Compound  Space group  System  Method  Remark  Result  experimental value
Y₃Si₂O₆Cl₅  C2/m, no. 12  -  r2SCAN  -  ΔE_hull 2 meV atom⁻¹; crystal binding energy relative to isolated atoms 5.91 eV atom⁻¹; ρ_calc 3.19 g/cc  -
Sr₂TlInBr₆  R3, no. 146  -  PBEsol  -  average volume per atom 37.5 Å3/atom  -
CuGaTeS  I2₁2₁2₁, no. 24  temperature: 600, bands: hse06, carriers: holes, doping: 19  phonons at Γ and the response to a field (r2SCAN+rVV10)  -  AMSET input static dielectric constant ε_0 12.1; effective polar phonon frequency in energy units 32 meV  -
C40 vanadium disilicide  P6₂22, no. 180  +1.2% [112̄0] uniaxial strain  LDA  -  average volume per atom 12.4 Å3/atom  unstrained VSi2 (P6422): volume = 12.82 Å³/atom (diffraction)
kesterite Ag2ZnGeS4  I-4  Zn vacancy, in the growth that favours it most  r2SCAN with HSE06 band edges  -  formation energy with the Fermi level at midgap 0.79 eV  -
Sc₃Zn₂Ga  P3̄m1, no. 164  -  LDA  -  density of states within about 0.2 eV of the Fermi energy 0.827 states/eV per atom  -
Sm₃Co₆Sn₅  Immm, no. 71  -  r2SCAN  -  average volume per atom 19.1 Å3/atom  -
ScCu₃Al₂  P6₃/mmc, no. 194  -  r2SCAN  -  avg. Bader vol. (Sc) 11.0 Å^3; avg. Bader vol. (Cu) 18.8 Å^3; avg. Bader vol. (Al) 9.7 Å^3  -
tetragonal MgF₂(100) on top of hexagonal Si₃N₄(101̄0), lattice match 2  -  -  r2SCAN+rVV10 with HSE06 band edges  -  valence band lineup (film measured from the substrate) -3.77 eV; conduction band lineup (film measured from the substrate) 0.0678 eV  -
RbKAuSb  Ama2  -  r2SCAN+rVV10  -  V_zz at the Rb nucleus -1.76 ×10²¹ V/m²; asymmetry parameter η of the Rb EFG tensor 0.31; magnitude of e²qQ/h at the Rb site 5.68 MHz; Rb NQR frequency ν_NQR (highest line) 2.88 MHz; V_zz at the K nucleus -0.59 ×10²¹ V/m²; asymmetry parameter η of the K EFG tensor 0.51  -
CsAgHfTe₃  P2₁/m, no. 11  substitutional N impurity at the Te site, 2e position (0.53, 0.25, 0.87), grown under conditions most conducive to this defect  r2SCAN+rVV10 with HSE06 band edges  -  ΔE_f(q = 0) with the Fermi energy at the VBM 1.13 eV; ΔE_f(q = -1) with the Fermi energy at the VBM 1.16 eV  -
TlTaO₃  P3̄1c, no. 163  -  r2SCAN+rVV10  -  effective mass of electrons 0.52 m_0  -
Tl₂Mn₃F₈  C2/m, no. 12  -  r2SCAN+U  -  formation energy -2.61 eV atom⁻¹  -
Th2Zn17-type Sm₂Fe₁₅Al₂  R3̄m, no. 166  -  r2SCAN  metallic, and in good metals electrons carry most of the heat  B/G 1.90; longitudinal speed of sound 5.28 km s⁻¹; v_t 2.94 km s⁻¹; average sound velocity 3.27 km s⁻¹; Θ_D 402 K; lower limit of lattice thermal conductivity 1.1 W m⁻¹ K⁻¹  -
HfNiRhPt  Pmmm  -  r2SCAN  -  fractional change in magnetic moment per fractional change in volume 1.70; bulk modulus −V(∂P/∂V) 226 GPa  -
Ba12Al14O33  I-4  -  r2SCAN  -  average volume per atom 17.2 Å3/atom  -
RbKSc₂Br₈  R3̄, no. 148  -  r2SCAN+rVV10  -  V_zz at the Rb nucleus -2.22 ×10²¹ V/m²; asymmetry parameter η of the Rb EFG tensor 0.00; magnitude of e²qQ/h at the Rb site 7.18 MHz; Rb NQR frequency ν_NQR (highest line) 3.59 MHz; V_zz at the K nucleus 0.179 ×10²¹ V/m²; asymmetry parameter η of the K EFG tensor 0.00  -
αII-vanadium oxyphosphate  -  valence-band holes  HSE06 + spin-orbit coupling  -  S at carrier concentration 1e+18 cm⁻³ and T = 300 K 607 uV/K; S at carrier concentration 1e+19 cm⁻³ and T = 300 K 410 uV/K; S at carrier concentration 1e+20 cm⁻³ and T = 300 K 218 uV/K; S at carrier concentration 1e+21 cm⁻³ and T = 300 K 73 uV/K  -
Sr3LaTaAl3O12  Amm2  neutral Sr vacancy (site 1 of 2), 40-atom cell  PBEsol  -  density of states within about 0.4 eV of the Fermi energy 0.576 states/eV per atom  -
amorphous SrTiO3  -  interstitial C  HSE06  this method missed its lab check; a learned potential made the glass; only 2 of 6 sites gave a value  trap level σ over sites (vertical transition +2 → +1, energies from E_v) 0.10 eV; trap level σ over sites (vertical transition -3 → -2, energies from E_v) 0.50 eV; trap level σ over sites (vertical transition -3 → -4, energies from E_v) 0.59 eV  -
I41/a SrWO4(101) on Pmc21 AlInN2(010) [wurtzite (10-10)]  -  -  r2SCAN+rVV10  -  work of separation 0.877 J/m²; minimum atom–atom distance between film and substrate 2.21 Å; interfacial dipole shift -1.55 eV  -
Hf₂CoIr  P4/mmm, no. 123  -  r2SCAN  -  partial DOS of Hf 5d states at E_F per eV and Hf atom 0.46; partial DOS of Co 3d states at E_F per eV and Co atom 0.15; partial DOS of Ir 5d states at E_F per eV and Ir atom 0.52  -
Co₂Cu₃NiAl₆  Pm, no. 6  +1.5% [001] uniaxial strain  r2SCAN  -  average volume per atom 12.2 Å3/atom  -
amorphous Ge10Si5S85  -  -  r2SCAN+rVV10  a learned potential made the glass  average Ge Born effective charge Z* 2.36 e; average S Born effective charge Z* -0.42 e; average Si Born effective charge Z* 2.43 e  -